| Crystal | Symmetry | Case | Functional | Calculated Eg [eV] | measured |
|---|---|---|---|---|---|
| LaZnInTe3 | Cmcm | - | HSE06 | 1.4 | - |
| beta-potassium silyl | - | - | HSE06 | 3.2 | - |
| SnTh5O12 | #29 | - | HSE06 | 4.1 | - |
| C4H20B4Cl2N2O6 | #2 | at 1 gigapascals | optB88-vdW | 4.0 | - |
| NaCa3Gd4Ti3Ta4NbO28 | P1 | - | HSE06 | 4.5 | - |
| lead metaarsenite | #14 | - | r2SCAN | 3.3 | - |
| V8Pt | I4/mmm | (101) surface, 11.4 Å film | HSE06 | 0.0 | - |
| V3Ti | #129 | - | r2SCAN | 0.0 | - |
| C3H6N10Se3 | P1 | at 2 GPa | LDA | 0.3 | - |
| Na6CrP4 | P63mc | - | HSE06 | 1.1 | - |
| ordered Na0.5K0.5In0.5Ga0.5F3 | #216 | +4.5% [001]/[110] shear strain | r2SCAN | 4.3 | - |
| calcium ruthenium trioxide | #140 | - | r2SCAN | 0.0 | CaRuO3 (Pnma): band gap 0 eV (a metal, no gap) |